DFT results

When Sc2Ni3Ga5 (space group Cmc21) is calculated with PBEsol+DMFT at 600 K with a fixed double counting, the magnetic ions' share of the states at the poorer edge of the gap by DMFT, taken as 0 if there is no gap or a wide band sets it is 0.00 % and the electronic heat capacity coefficient by DMFT is 10.5 mJ/(mol K²).

When Ni$_5$CoS$_8$ (space group R$\bar{3}$m) (double counting: fixed, bands: pbesol, kelvin: 600) is calculated with PBEsol+DMFT at 600 K with a fixed double counting, the magnetic ions' share of the states at the poorer edge of the gap by DMFT, taken as 0 if there is no gap or a wide band sets it is 0.00 % and the electronic heat capacity coefficient by DMFT is 17 mJ/(mol K²).

When V$_6$AsP (space group Pm$\bar{3}$) (double counting: fixed, bands: pbesol, kelvin: 600) is calculated with PBEsol+DMFT at 600 K with a fixed double counting, the magnetic ions' share of the states at the poorer edge of the gap by DMFT, taken as 0 if there is no gap or a wide band sets it is 0.00 % and the electronic heat capacity coefficient by DMFT is 11.2 mJ/(mol K²).

When Nb$_4$GaC$_2$ (space group P6$_3$/mmc) (double counting: fixed, bands: pbesol, kelvin: 600) is calculated with PBEsol+DMFT at 600 K with a fixed double counting, the magnetic ions' share of the states at the poorer edge of the gap by DMFT, taken as 0 if there is no gap or a wide band sets it is 0.00 % and the electronic heat capacity coefficient by DMFT is 11.095 mJ/(mol K²).

We ran r2SCAN+DMFT at 600 K with a fixed double counting on LaCo2Ge2 (space group I4/mmm) and found that its magnetic ions' share of the states at the poorer edge of the gap by DMFT, taken as 0 if there is no gap or a wide band sets it is 0.00 % and its electronic heat capacity coefficient by DMFT is 26.40 mJ/(mol K²).

When ScFeSi (space group P-62m) (double counting: fixed, bands: r2scan, kelvin: 600) is calculated with r2SCAN+DMFT at 600 K with a fixed double counting, the magnetic ions' share of the states at the poorer edge of the gap by DMFT, taken as 0 if there is no gap or a wide band sets it is 0.00 % and the electronic heat capacity coefficient by DMFT is 20.4 mJ/(mol K²).

We ran PBEsol+DMFT at 600 K with a fixed double counting on delta-TiH$_2$ and found that its magnetic ions' share of the states at the poorer edge of the gap by DMFT, taken as 0 if there is no gap or a wide band sets it is 0.00 % and its electronic heat capacity coefficient by DMFT is 6.3 mJ/(mol K²). In experiments on TiH2 (phase not stated), the Sommerfeld coefficient is 4.5 mJ/(mol K²).

When NbVMnH (space group C2/m) (double counting: fixed, bands: pbesol, kelvin: 600) is calculated with PBEsol+DMFT at 600 K with a fixed double counting, the magnetic ions' share of the states at the poorer edge of the gap by DMFT, taken as 0 if there is no gap or a wide band sets it is 0.00 % and the electronic heat capacity coefficient by DMFT is 22.4 mJ/(mol K²).

When Mn18Be8AlSi27 (space group P4mm) (double counting: fixed, bands: r2scan, kelvin: 600) is calculated with r2SCAN+DMFT at 600 K with a fixed double counting, the magnetic ions' share of the states at the poorer edge of the gap by DMFT, taken as 0 if there is no gap or a wide band sets it is 0.00 % and the electronic heat capacity coefficient by DMFT is 38 mJ/(mol K²).

When Ti6Ni7Al16 (space group Fm-3m) is calculated with r2SCAN+DMFT at 600 K with a fixed double counting, the magnetic ions' share of the states at the poorer edge of the gap by DMFT, taken as 0 if there is no gap or a wide band sets it is 0.00 % and the electronic heat capacity coefficient by DMFT is 25.2 mJ/(mol K²).

When NiSi (space group C2/m) (double counting: fixed, bands: r2scan, kelvin: 600) is calculated with r2SCAN+DMFT at 600 K with a fixed double counting, the magnetic ions' share of the states at the poorer edge of the gap by DMFT, taken as 0 if there is no gap or a wide band sets it is 0.00 % and the electronic heat capacity coefficient by DMFT is 1.4 mJ/(mol K²). Experimentally, NiSi (Pnma) has a Sommerfeld coefficient of 1.73 mJ/(mol K²).

When Ti$_3$SnC (space group Cmcm) is calculated with PBEsol+DMFT at 600 K with a fixed double counting, the magnetic ions' share of the states at the poorer edge of the gap by DMFT, taken as 0 if there is no gap or a wide band sets it is 0.00 % and the electronic heat capacity coefficient by DMFT is 8.15 mJ/(mol K²).

We ran PBEsol+DMFT at 600 K with a fixed double counting on Mg$_2$MoCr$_3$C$_2$ (space group P6$_3$/mmc) (double counting: fixed, bands: pbesol, kelvin: 600) and found that its magnetic ions' share of the states at the poorer edge of the gap by DMFT, taken as 0 if there is no gap or a wide band sets it is 0.00 % and its electronic heat capacity coefficient by DMFT is 48 mJ/(mol K²).

When Ta$_2$VC$_2$ (space group R$\bar{3}$m) is calculated with r2SCAN+DMFT at 600 K with a fixed double counting, the magnetic ions' share of the states at the poorer edge of the gap by DMFT, taken as 0 if there is no gap or a wide band sets it is 0.00 % and the electronic heat capacity coefficient by DMFT is 3.95 mJ/(mol K²).

We ran PBEsol+DMFT at 600 K on Cu$_6$CdO$_8$ (space group Fm$\bar{3}$m) (double counting: following, bands: pbesol, kelvin: 600) and found that its magnetic ions' share of the states at the poorer edge of the gap by DMFT, taken as 0 if there is no gap or a wide band sets it is 0.00 % and its electronic heat capacity coefficient by DMFT is 42.8 mJ/(mol K²).

When Ni$_{13}$Pt$_2$ (space group P$\bar{1}$) is calculated with r2SCAN+DMFT at 600 K with a fixed double counting, the magnetic ions' share of the states at the poorer edge of the gap by DMFT, taken as 0 if there is no gap or a wide band sets it is 0.00 % and the electronic heat capacity coefficient by DMFT is 170 mJ/(mol K²).